{"compound": "AuSi2As2P", "space_group": "Cmc21", "method": "HSEsol", "E_form [eV/atom]": -0.10}
{"compound": "LiAl(CN2)2", "space_group": "Pbcn", "method": "r²SCAN", "mean atomic volume [Å³/atom]": 9.9}
{"compound": "AgMgInF₆", "space_group": "P4₂nm, #102", "system": "Al substitutional on Mg (Al_{Mg}), under the most favorable growth conditions for the defect", "method": "r2SCAN with HSE06 band edges", "remark": "further charges may be stable", "energy of formation for net charge +1 with the electron chemical potential at the VBM [eV]": -0.33, "energy of formation for net charge -1 with the electron chemical potential at the VBM [eV]": 5.99}
{"compound": "Y₃Sc₄", "space_group": "C2/m, #12", "method": "r²SCAN", "interstitial electron count per f.u.": 0.38}
{"compound": "Pd₆In₅Ga", "space_group": "Cmmm, #65", "method": "r²SCAN", "elastic stiffness constant C44 [GPa]": 49.0, "elastic stiffness constant C55 [GPa]": 49.9, "elastic stiffness constant C66 [GPa]": 23.7}
{"compound": "AuRhO2", "space_group": "P63/mmc", "method": "SevenNet-l3i5 (machine-learned potential)", "lowest optical phonon frequency at Γ (imaginary shown as negative) [1/cm]": 45.05}
{"compound": "KCrSnO4", "space_group": "Pm", "method": "r2SCAN+U", "density-of-states mass of conduction electrons [mₑ]": 0.52, "conduction band effective density of states Nc at room temperature [per cm³]": 9.4e+18, "energy of the next same-spin conduction band above the lowest conduction band [eV]": 0.52, "hole effective mass [mₑ]": 7.5, "mdh* [mₑ]": 14, "effective valence band density of states (300 K) [per cm³]": 1.3e+21}
{"compound": "ZnPtV₂O₈", "space_group": "Pnnm, #58", "method": "r2SCAN+U", "ρ [g/cm³]": 5.58, "formation energy with respect to competing phases [meV/atom]": 4}
{"compound": "C5H8N4OS", "space_group": "P21/c", "method": "HSE", "calculated VBM–CBM gap [eV]": 4.46}
{"compound": "ZnTiF₆", "space_group": "Fm3̄m, #225", "method": "HSE", "calculated VBM–CBM gap [eV]": 6.68}
{"compound": "SrScNi10", "space_group": "Pmmm", "method": "r²SCAN", "Js [T]": 0.33, "P(EF) [%]": -61}
{"compound": "TiCoGa", "space_group": "P-62m", "method": "r²SCAN", "mean imaginary dielectric constant ε₂ due to interband transitions at wavelengths of 800 to 2500 nm": 24}
{"compound": "PdSO₄", "space_group": "C2/c, #15", "system": "Li in an interstitial position (Liᵢ)", "method": "HSE", "remark": "further charges may be stable", "(0/+) level relative to the valence band maximum [eV]": 2.04, "(0/+) level's depth below the conduction band minimum [eV]": 1.11}
{"compound": "RbKCd2Cl4Br2", "space_group": "I4/mmm", "method": "GGA-PBEsol", "mean high-frequency relative permittivity": 3.594, "orientationally averaged refractive index in the long-wavelength limit": 1.896}
{"compound": "PtSi₃P₂", "space_group": "P1, #1", "method": "HSE06 + spin-orbit coupling", "relaxation-time-normalized electrical conductivity of the undoped crystal at 600 K [×10¹⁸ per Ω m s]": 0.00027, "relaxation-time-normalized electrical conductivity of the undoped crystal at 900 K [×10¹⁸ per Ω m s]": 0.014}
{"compound": "MgSn(AsO₄)₂", "space_group": "C2/m, #12", "method": "r²SCAN", "elastic stiffness constant C44 [GPa]": 53.7, "elastic stiffness constant C55 [GPa]": 72.7, "elastic stiffness constant C66 [GPa]": 45.0, "elastic stiffness constant C15 [GPa]": 13.2, "elastic stiffness constant C25 [GPa]": 12.7, "elastic stiffness constant C35 [GPa]": 18.8}
{"compound": "CaLaMnCrO₆", "space_group": "Pc, #7", "method": "r2SCAN+U and HSE06", "remark": "signs depend on the cell's orientation", "piezoelectric stress coefficient e31 [C/m2]": -0.02, "piezoelectric stress coefficient e32 [C/m2]": 0.04, "piezoelectric stress coefficient e33 [C/m2]": 0.04, "piezoelectric stress coefficient e35 [C/m2]": -0.06}
{"compound": "pectolite (NaCa₂Si₃O₈(OH))", "system": "hole carriers", "method": "r2SCAN + spin-orbit coupling", "remark": "The holes are so heavy that they may hop rather than move in bands, which the calculation assumes", "Seebeck coefficient S at T = 900 K and doping concentration 1e+18 cm⁻³ [uV/K]": 863, "Seebeck coefficient S at T = 900 K and doping concentration 1e+19 cm⁻³ [uV/K]": 665, "Seebeck coefficient S at T = 900 K and doping concentration 1e+20 cm⁻³ [uV/K]": 467, "Seebeck coefficient S at T = 900 K and doping concentration 1e+21 cm⁻³ [uV/K]": 268}
{"compound": "Lu₂O₂(O₂)", "space_group": "C2/m, #12", "method": "r²SCAN", "mean LO phonon frequency ωLO [meV]": 64}
{"compound": "C₁₆H₁₆N₂O₄Zn", "space_group": "P2/c, #13", "method": "r2SCAN+rVV10", "bulk modulus (K) [GPa]": 9.1}
{"compound": "Y₅AlSi₂", "space_group": "I4/mcm, #140", "method": "r²SCAN", "shear modulus G [GPa]": 40.0, "elastic modulus [GPa]": 97.8, "lateral contraction ratio ν": 0.22, "ρ [g/cm³]": 4.29, "bulk modulus (K) [GPa]": 58.7, "universal anisotropy": 0.58}
{"compound": "SrAg₈Ga₄", "space_group": "I4/mmm, #139", "method": "r²SCAN", "Vzz(Sr) [×10²¹ V/m²]": -0.52, "quadrupole asymmetry parameter for strontium": 0.00, "magnitude of e²qQ/h at the Sr site [MHz]": 3.82, "highest pure quadrupole resonance frequency of strontium [MHz]": 0.637, "Vzz(Ga) [×10²¹ V/m²]": -2.21, "quadrupole asymmetry parameter for gallium": 0.08}
{"compound": "FeBe₅", "space_group": "F4̄3m, #216", "method": "r²SCAN", "E_form [eV/atom]": -0.04}
{"compound": "Pt₄Ni₃Sn", "space_group": "I4/mmm, #139", "system": "FM spin arrangement", "method": "r²SCAN", "net magnetization [μB per atom]": 0.40}
{"compound": "Sr₂CuZn", "space_group": "R3m, #160", "method": "r2SCAN+rVV10", "relaxation strain of the exfoliated layer [%]": 0.5, "basal spacing of the crystal [Å]": 7.87, "shortest interatomic distance between layers [Å]": 4.50}
{"compound": "Ag₂In₂TeS₃", "space_group": "C2, #5", "method": "MACE-MPA-0 (machine-learned potential)", "lowest optical phonon frequency at Γ (imaginary shown as negative) [1/cm]": 31.49}
{"compound": "Pb₁₆PdZr₃Ti₁₂O₄₈", "space_group": "P4mm, #99", "method": "the Bethe-Salpeter equation (on r2SCAN's bands)", "BSE binding energy of the lowest singlet exciton [eV]": 0.449}
{"compound": "Sc3MgAl12", "space_group": "Im-3m", "method": "r²SCAN", "mean atomic volume [Å³/atom]": 17.1}
{"compound": "Pt3Si", "space_group": "Pnma", "system": "(011) surface", "method": "r²SCAN", "ΔE_CO* (r2SCAN) [eV]": -1.834}
{"compound": "Ba₃W₂O₉", "space_group": "R3̄m, #166", "system": "electrons in the conduction band", "method": "HSE06 + spin-orbit coupling", "highest power factor normalised by the relaxation time at room temperature [×10¹⁰ W/(m K² s)]": 4.6, "highest power factor normalised by the relaxation time at 600 K [×10¹⁰ W/(m K² s)]": 12, "highest power factor normalised by the relaxation time at 900 K [×10¹⁰ W/(m K² s)]": 22}
{"compound": "RuRh₃Pt₄", "space_group": "C2/m, #12", "method": "r²SCAN", "DOS at the Fermi level [per eV per atom]": 1.46}
{"compound": "Mg2Si", "space_group": "Fm-3m", "experiment": "bulk modulus = 55 GPa", "method": "DFT-LDA", "bulk modulus [GPa]": 59}